Computed values

NiAg2In in I4/mmm, No. 139 by HISS -> lowest optical phonon frequency at Γ (imaginary shown as negative) 80.00 1/cm
orthorhombic BaI2 (101) covered by orthorhombic VB (111) by r2SCAN+rVV10 -> closest atomic contact across the interface 2.69 Å, interface dipole 0.42 eV
MgCo2Ga2 in P4/mbm, No. 127 by r2SCAN -> magnetic moment 0.0 Bohr magnetons per atom
Ni2RhS4 in P-1, No. 2 by r2SCAN -> density of states at the Fermi level 0.30 per eV per atom
ZnGaAsS in Pmm2, No. 25 by r2SCAN+rVV10 -> enthalpy of formation -0.6 eV atom⁻¹
alpha-Al2O3, Cu in an interstitial position (Cu_i) by HSE06 -> 300 K emission peak width (FWHM) for capture of a CBM electron by the +2 charge state 0.89 eV
Pmn21 Cu2MgSiSe4(010) on Fm-3m CdF2(111) by r2SCAN+rVV10 with HSE06 band edges -> VBO (Cu2MgSiSe4 − CdF2) 4.08 eV, CBO (Cu2MgSiSe4 − CdF2) 0.976 eV
MgAu4Zn5 in C2/m, No. 12 by r2SCAN -> D(EF) with spin-orbit interaction 0.24 per eV per atom
β-PbO2 in P42/mnm, No. 136, (110) biaxial strain, ε = +0.5% by LDA (remark: without LO-TO splitting) -> highest-frequency Γ mode without LO–TO splitting 649 1/cm; vs measured: unstrained PbO2 (P42/mnm): highest zone-centre phonon 653 cm⁻¹ (Raman)
Ru3Te5 in R-3m by r2SCAN+rVV10 -> enthalpy of formation 0.0 eV atom⁻¹
Rb4Al5In in Imm2, No. 44 by HSE06 -> calculated bandgap 0.3 eV
V5(PO4)2(P2O7)2 in P21/c, No. 14 by r2SCAN+U -> volume 13 Å³ per atom
Pd13Al2 in P-1 by r2SCAN -> ⟨V_Bader⟩(Pd) 16.0 Å^3, ⟨V_Bader⟩(Al) 6.5 Å^3
Co3Ni5 in P2/m, No. 10 by PBEsol+DMFT -> maximum PM-phase persistent d-shell moment 1.089 μB, maximum equal-time d-shell moment 1.690 μB, quasiparticle mass enhancement 2.478
CaFe3Si4O12 in P21, No. 4, temperature: 300 by Boltzmann equation in the hybrid HSE06 (remark: without scattering by spins) -> orientationally averaged κph at room temperature from the BTE with HSE06 force constants 3.86 W m⁻¹ K⁻¹, κL along the lowest-κL direction (HSE06, 300 K) 2.98 W m⁻¹ K⁻¹, κL,max/κL,min at room temperature (HSE06, BTE) 1.88
C6H20I4N2O2Pb in P21/c, No. 14 by r2SCAN+rVV10 -> hole effective mass along the b axis 0.45 m0, hole effective mass at 6° from the c axis 0.47 m0, hole eff. mass (6° from bc-plane normal) 0.72 m0
cubic CdTe (110) covered by orthorhombic BaPd (010) by r2SCAN+rVV10 (remark: this method failed a lab check: work of separation) -> interfacial work of separation 1.18 J/m²
CsLiNbF6 in P312, No. 149 by r2SCAN -> energy above the hull (EAH) 46 meV per atom, E_coh 4.79 eV atom⁻¹, calculated density 3.48 g/cc
NbPd4Cu5 in P-1 by r2SCAN -> resistivity–mean free path product along the worst axis 21.9 ×10⁻¹⁶ Ω m²
MgCu4ZnIn2 in P4/mmm, No. 123 by r2SCAN -> interband part of Im ε(ω) at a photon energy of 0.5 eV 29, interband part of Im ε(ω) at a photon energy of 0.75 eV 11, interband part of Im ε(ω) at a photon energy of 1 eV 5.1, interband part of Im ε(ω) at a photon energy of 1.25 eV 7.8, interband part of Im ε(ω) at a photon energy of 1.5 eV 19, interband part of Im ε(ω) at a photon energy of 2 eV 28
cubic CuBr (110)/tetragonal AlInAs2 (100) [zincblende (110)] junction, coincidence cell 3 by r2SCAN+rVV10 with dielectric-dependent hybrid r2SCAN band edges (remark: this method missed its lab check) -> VBO (CuBr − AlInAs2) -0.69 eV, CBO (CuBr − AlInAs2) 0.40 eV
Cd4N2Se in I-4, No. 82 by HSE06 -> magnetic moment 0.0 Bohr magnetons per atom
La4Mg7Si6 in C2/m, No. 12 by r2SCAN -> density of states at the Fermi level 0.35 per eV per atom
BaCa4Cu2N4 in P4/ncc, No. 130, evaluated at temperature T = 600 K by r2SCAN -> lattice thermal conductivity κL 2.1 W m⁻¹ K⁻¹, isotopically pure lattice thermal conductivity 2.1 W m⁻¹ K⁻¹, κ_lat (grain size 100 nm) 1.7 W m⁻¹ K⁻¹, thermal diffusivity of the lattice 1.0 mm²/s, constant-volume heat capacity 2.07 MJ/(m³ K), anharmonic linewidth/frequency (heat-capacity-weighted, %) 3.6